Calculated properties

Formula; Symmetry; System; Theory; Remark; Result; experiment
potassium sodium zinc germanide (KNa3Zn2Ge2); Pm; -; r2SCAN; -; "optical absorption per unit volume of a small spherical particle in water between 400 and 700 nm 12 μm²/μm³; optical absorption per unit volume of a small spherical particle in water between 700 and 1350 nm 1.4 μm²/μm³"; -
palladium boride (Pd5B); P21/c; (0 1 0) facet; RPBE; on (010), next to B and Pd; "ΔE‡(O2* dissociation, RPBE) 0.28 eV; DFT-RPBE energy of side-by-side O2 dissociation products -2.28 eV"; -
C40 niobium disilicide; P6222; -; r2SCAN; -; "average linear coefficient of thermal expansion (CTE) at 1000 K 8.5 ppm/K; average linear coefficient of thermal expansion (CTE) at 1300 K 8.6 ppm/K"; -
double perovskite Ba2LaIrO6; R-3; -; r2SCAN; -; D(E_F) with spin-orbit interaction 0.19 per eV per atom; -
titanium iridium silicide (TiIrSi); Pnma; Au on the Ir site (Au_Ir), 1 of 8 replaced; OFR2; -; density of states within about 0.4 eV of the Fermi energy 0.630 states/eV per atom; -
ScTa2B6; P6/mmm; -; r2SCAN; -; "Sc 3d partial density of states at the Fermi level per eV per Sc atom 0.27; Ta 5d partial density of states at the Fermi level per eV per Ta atom 0.50; B 2p partial density of states at the Fermi level per eV per B atom 0.072"; -
lithium thallium antimonide (Li2TlSb); Fm-3m; -; r2SCAN; -; CBM effective mass 0.20 m_e; -
Ac2H2SeS; P-3m1; -; r2SCAN; -; "minimum actinium–hydrogen bond distance d_min 2.46 angstrom; minimum hydrogen–sulfur bond distance d_min 3.13 angstrom; minimum actinium–selenium bond distance d_min 3.23 angstrom"; -
calcium nickel cobalt nitride (Ca2NiCoN2); P42/mnm; double counting: fixed, bands: r2scan, kelvin: 600; r²SCAN+DMFT at 600 K with a fixed double counting, paramagnetic; -; "charge gap of the paramagnetic DMFT solution 0.0 eV; maximum persistent local moment μ_loc (one Cartesian component, paramagnetic DMFT) 1.30 μB"; -
intermetallic VFeNiPt; I-4m2; -; r2SCAN; -; "D(E_F) with spin-orbit interaction 0.78 per eV per atom; SOC-corrected cohesive energy 5.06 eV/atom"; -
Co(VO)2(PO4)2; P21/c; -; r²SCAN+U; -; "Bader volume averaged over Co sites 9.3 Å³; Bader volume averaged over V sites 7.2 Å³; Bader volume averaged over P sites 2.8 Å³; Bader volume averaged over O sites 14.2 Å³"; -
Rb4N2Cl3; C2/c; -; r²SCAN+rVV10; -; J_s 0.042 T; -
sodium nickel uranium selenide (NaNiUSe3); Cmcm; -; r2SCAN; -; "J_s 0.082 T; spin polarization at E_F 100 %"; -
MgCdSe2; R3m; -2.4% uniaxial strain along [0001]; SevenNet-0 (machine-learned potential); -; volume per atom 28.1 A^3/atom; -
Pt5NiGeSi2; I-4m2; (100) surface, 5.8 Å film; r2SCAN; -; calculated electronic band gap 0.00 eV; -
hafnium titanium oxide (Hf2TiO6); Pbcn; -; r²SCANh, of the electrons alone, at long wavelengths; -; "refractive index n 2.180; optical anisotropy Δn 0.091"; -
AgP2BiS6; P-1; Se substituting for S (site 2 of 6), 1 in 24; optB86b-vdW; -; "calculated maximum bandgap in the neighbourhood of the Fermi energy 1.132 eV; calculated E_gap (HOMO-LUMO) 1.132 eV"; undoped AgP2BiS6 (P-1): band gap = 1.7 eV (powder, 295 K, diffuse reflectance)
lanthanum aluminum oxide (La3AlO6); Cmc21; Al on the La site (Al_La), 8b (0.19 0.39 0.04), allowed μ_i giving the lowest defect E_form; r²SCAN with HSE06 band edges; -; formation energy with the Fermi level at midgap 2.61 eV; -
BaSc2Se4O12; P-1; -; PBEsol; doubtful; CBM effective mass 1.36 m_e; -
magnesium platinum germanide (Mg2Pt9Ge); P4/mmm; -; r2SCAN; -; "optical absorption per unit volume of a small spherical particle in water between 400 and 700 nm 11 μm²/μm³; optical absorption per unit volume of a small spherical particle in water between 700 and 1350 nm 4.2 μm²/μm³"; -
sodium cadmium indium telluride (NaCd2InTe4); I-42m; -; r²SCAN+rVV10; -; bulk modulus 34 GPa; -
ScMg2CBi; P4/mmm; -; r2SCAN; -; "absolute value of eQV_zz/h at the magnesium nucleus 23.1 MHz; highest ν_NQR(Mg) 6.89 MHz; principal EFG component V_zz at the C site -1.85 ×10²¹ V/m²; asymmetry parameter η of the C EFG tensor 0.00; principal EFG component V_zz at the Bi site -7.05 ×10²¹ V/m²; asymmetry parameter η of the Bi EFG tensor 0.00"; -
calcium zirconium nitride (CaZrN2); I41/amd; (1 0 1) facet; r2SCAN; -; surface energy σ 1.10 J m-2; -
Fe2Pd5Pt2; C2/m; (31-3) surface; r2SCAN; -; surface energy σ 1.66 J m-2; -